Compound; Symmetry; System; measured; Theory; Remark; Result
LiLa2HO3; Immm; -; -; DFT (r2SCAN); -; average volume per atom 12.4 Å^3/atom
LaCu4Al; Cmmm; -; -; DFT (r2SCAN); -; "ρ_calc 7.17 g/cm3; E_compound − E_competing phases -4 meV per atom; crystal binding energy relative to isolated atoms 4.13 eV/atom; Fermi-level density of states 0.48 per eV per atom"
Na3Mn3BiP2; Pmmn; -; -; r2SCAN+rVV10; -; E_form -0.55 eV/atom
Ta2RuAg; I4/mmm; -; -; DFT (r2SCAN); without LO-TO splitting; ω_max(Γ) 209 cm⁻¹
RbLiS; P4/nmm; -; -; r2SCAN's bands with HSE06's correction to the gap (with spin-orbit coupling); -; theoretical E_g^SOC 3.80 eV
HfZn2; Fd-3m; on the lattice of HfW2; -; DFT (PBEsol); -; "average nearest-neighbor distance 2.820 Å; mean distance d_avg of the 6 nearest atoms from the Zn site 2.667 Å"
ZrAs; P63/mmc; -; -; a learned potential, quasi-harmonic to first order, on a structure that the potential relaxed and DFT didn't; -; "direction-averaged linear CTE at 300 K (MLIP) 7.7 10⁻⁶/K; mean linear thermal expansion coefficient from 300 to 1000 K predicted by a machine-learning potential 8.1 10⁻⁶/K; thermodynamic Grüneisen parameter at 300 K computed with a machine-learned interatomic potential 1.57; thermal pressure coefficient αK_T at 300 K (MLIP) 3.02 MPa/K; a-axis CTE at 300 K (MLIP) 7.9 10⁻⁶/K; linear thermal expansion coefficient along the b axis at 300 K from a machine-learned potential 7.9 10⁻⁶/K"
CsSrH3; Pm-3m; -; -; DFT (r2SCAN); -; E_form -0.48 eV/atom
SnO2; C2/m; -; -; hybrid DFT (HSE06); -; net magnetization 0.00 μB/atom
K3TaS4; Pnma; -; -; DD-r2SCANH with spin-orbit coupling; -; theoretical E_g 4.86 eV
TaWTi2; Fm-3m; -; -; DFT (r2SCAN); -; lowest optical-branch frequency at the BZ center (negative for an imaginary mode) 62.29 cm⁻¹
orthorhombic molybdenum monoboride; -; -; -; DFT (r2SCAN); -; net magnetization 0.00 μB/atom
CaHf2N3; P6_3/mmc; -; -; DFT (PBEsol); -; average volume per atom 12.4 Å^3/atom
Li4Ni3ScO8; R-3m; -; -; DFT (r2SCAN); -; average volume per atom 8.7 Å^3/atom
MnPS3 (manganese thiophosphate); C2/m; two-dimensional (2D) nanosheet, 2 layers thick; bulk MnPS3 (C2/m): optical gap 2.94 eV (with localised transitions between d levels at lower energies, at 5 K); optB88-vdW; not the ground state; theoretical E_g 0.00 eV
Cu2MnF6; P2_1/c; -; -; r2SCAN+U; -; average volume per atom 11.9 Å^3/atom
Rb4SrZnO4; I222; -; -; DFT (r2SCAN); -; net magnetization 0.00 μB/atom
ScPd; Pm-3m; -; -; PET-OMAD-S (machine-learned potential); -; "shear modulus (VRH average) 36.48 GPa; Young's modulus (Voigt–Reuss–Hill average) 98.80 GPa; elastic modulus C11 146.0 GPa; elastic modulus C12 96.53 GPa; elastic modulus C44 47.34 GPa; maximum zone-centre phonon frequency ω_max of the modelled cell 244.4 cm⁻¹"
ZnMoO4; P2/c; -; band gap 3.22 eV (wolframite); hybrid DFT (HSE06); -; theoretical E_g 3.54 eV
ZnMnVO4; Imma; -; -; r2SCAN+U; -; ρ_calc 5.12 g/cm3
Sc2RuIr; Fm-3m; -; -; anisotropic Eliashberg theory in r2SCAN; -; T_c (anisotropic Eliashberg, r2SCAN) 0.0 K
NbMo2; P-3m1; -; -; DFT (r2SCAN); -; "elastic modulus C13 191.7 GPa; elastic modulus C33 318.1 GPa; elastic modulus C44 120.4 GPa; unscreened plasma energy averaged over polarisation directions 7.959 eV; ω_p (basal plane) 7.902 eV; Drude plasma energy ħω_p along the c axis 8.072 eV"
InGe2Cl6F; P-6m2; -; -; rev-vdW-DF2; -; net magnetization 0.00 μB/atom
NaGaTe2; I4/mcm; -; -; r2SCAN+rVV10; -; "lowest optical phonon frequency 65 cm⁻¹; max. Gamma-point phonon frequency (incl. LO/TO splitting) 233 cm⁻¹; frequency of Na vibrating in phase with its periodic images 101 cm⁻¹"
TaNbCN; Pmm2; superlattice with 1/1 periodicity; -; MACE-MPA-0 (machine-learned potential); -; "shear modulus (VRH average) 108.6 GPa; Young's modulus (Voigt–Reuss–Hill average) 290.8 GPa; Voigt-Reuss-Hill Poisson ratio ν_VRH 0.339; polycrystalline longitudinal sound velocity 6.357 km s⁻¹; v_t (polycrystal) 3.140 km s⁻¹; Debye temperature (elastic) 467.7 K"
SbOCl (antimony(III) oxychloride); P2_1/c; -; -; DD-r2SCANH with spin-orbit coupling; -; theoretical E_g 4.39 eV
HfNiSi; F-43m; -; -; DFT (PBE); -; "hole effective mass (harmonic mean over directions) 0.673 m_e; shear modulus (VRH average) 87.14 GPa; Young's modulus (Voigt–Reuss–Hill average) 220.2 GPa; elastic modulus C11 269.7 GPa; elastic modulus C12 97.94 GPa"
LiAlSe2 (lithium aluminum diselenide); Pna2_1; -; -; r2SCAN+D4; -; "ρ_calc 3.47 g/cm3; E_compound − E_competing phases -95 meV per atom"
rock-salt CaS; Fm-3m; -0.8% biaxial strain in the (111) plane; -; DFT (PBEsol); -; "lowest optical-branch frequency at the BZ center (negative for an imaginary mode) 235.1 cm⁻¹; κ_l,avg (300 K) 29.84 W m⁻¹ K⁻¹; κ_ph(300 K) perpendicular to the c axis 29.83 W m⁻¹ K⁻¹; κ_L,c(300 K) 29.87 W m⁻¹ K⁻¹; lattice thermal conductivity (κ_xx + κ_yy + κ_zz)/3 at 300 K with one isotope per element 32.13 W m⁻¹ K⁻¹"
Pb2GaCl7; Cmc21; -; -; r2SCAN+rVV10; -; average volume per atom 28.1 Å^3/atom
elpasolite K2NaCuF6; -; -; -; DFT (r2SCAN); -; average volume per atom 13.7 Å^3/atom
TaRhRu2; P4/mmm; -; -; PET-OMat-S (machine-learned potential); -; "elastic modulus C44 168.8 GPa; Voigt-Reuss-Hill Poisson ratio ν_VRH 0.300; polycrystalline longitudinal sound velocity 5.499 km s⁻¹; v_t (polycrystal) 2.941 km s⁻¹; Debye temperature (elastic) 398.6 K"